Computed values

CoPdS2 in C2, double counting: fixed, bands: pbesol, kelvin: 600 by PBEsol+DMFT at 600 K with a fixed double counting, paramagnetic → paramagnet's gap by DMFT 0.0 eV, mass enhancement by DMFT 2.19, electronic heat capacity coefficient γ by DMFT, per formula unit 17.3 mJ/(mol K²), paramagnet's largest lasting local moment along one axis by DMFT 1.08 μB, largest instantaneous local moment along one axis by DMFT 1.78 μB
Mo3B2 in P4/mbm, u: 4.0, double counting: fixed, bands: r2scan, kelvin: 600 by r2SCAN+DMFT at 600 K with U = 4 eV and a fixed double counting, paramagnetic → paramagnet's gap by DMFT 0.0 eV, mass enhancement by DMFT 1.11, electronic heat capacity coefficient γ by DMFT, per formula unit 5.9 mJ/(mol K²), paramagnet's largest lasting local moment along one axis by DMFT 0.10 μB, largest instantaneous local moment along one axis by DMFT 1.716 μB
HfNbFe3Cu in R3m, double counting: fixed, bands: r2scan, kelvin: 600 by r2SCAN+DMFT at 600 K with a fixed double counting, paramagnetic → paramagnet's gap by DMFT 0.0 eV, paramagnet's largest lasting local moment along one axis by DMFT 0.91 μB, largest instantaneous local moment along one axis by DMFT 1.98 μB
moncheite (PtTe₂), double counting: fixed, bands: pbesol, kelvin: 600 by PBEsol+DMFT at 600 K with a fixed double counting, paramagnetic → paramagnet's gap by DMFT 0.0 eV, mass enhancement by DMFT 1.02, electronic heat capacity coefficient γ by DMFT, per formula unit 3.2 mJ/(mol K²), lasting local moment by DMFT 0.04 μB, instantaneous local moment by DMFT 0.932 μB [observed: PtTe2 (layered 1T, P-3m1): band gap = 0.5 eV (monolayer, scanning tunneling spectroscopy)]
Ba₃RhNb₄O₁₅ in P4/mbm, double counting: following, bands: pbesol, kelvin: 600 by PBEsol+DMFT at 600 K, paramagnetic → paramagnet's gap by DMFT 0.0 eV, mass enhancement by DMFT 1.31, electronic heat capacity coefficient γ by DMFT, per formula unit 9.2 mJ/(mol K²), paramagnet's largest lasting local moment along one axis by DMFT 0.26 μB, largest instantaneous local moment along one axis by DMFT 1.32 μB
1T-Li₂NiO₂, double counting: following, bands: r2scan, kelvin: 600 by r2SCAN+DMFT at 600 K with no U on the anions, paramagnetic → paramagnet's gap by DMFT 4.36 eV, paramagnet's largest lasting local moment along one axis by DMFT 1.84 μB, largest instantaneous local moment along one axis by DMFT 1.88 μB
YCoGe₂ in Cmcm by PBEsol+DMFT at 600 K with a fixed double counting, paramagnetic → paramagnet's gap by DMFT 0.0 eV, mass enhancement by DMFT 1.18, electronic heat capacity coefficient γ by DMFT, per formula unit 5.0 mJ/(mol K²), largest instantaneous local moment along one axis by DMFT 1.35 μB, paramagnet's largest lasting local moment along one axis by DMFT 0.10 μB
VCr2C2 in Cmcm by r2SCAN+DMFT at 600 K with a fixed double counting, paramagnetic → paramagnet's gap by DMFT 0.0 eV, mass enhancement by DMFT 1.35, electronic heat capacity coefficient γ by DMFT, per formula unit 13.2 mJ/(mol K²), instantaneous local moment by DMFT 1.984 μB
Cr₂GeC in R3̄m, double counting: fixed, bands: r2scan, kelvin: 600 by r2SCAN+DMFT at 600 K with a fixed double counting, paramagnetic → paramagnet's gap by DMFT 0.0 eV, paramagnet's largest lasting local moment along one axis by DMFT 0.60 μB, largest instantaneous local moment along one axis by DMFT 2.07 μB [observed: Cr2GeC (Cr2AlC type, P63/mmc): band gap = 0 eV (a metal, no gap)]
HfCoSi in Pnma by PBEsol+DMFT at 600 K with a fixed double counting, paramagnetic → paramagnet's gap by DMFT 0.0 eV, mass enhancement by DMFT 1.25, electronic heat capacity coefficient γ by DMFT, per formula unit 7.1 mJ/(mol K²), largest instantaneous local moment along one axis by DMFT 1.41 μB, paramagnet's largest lasting local moment along one axis by DMFT 0.20 μB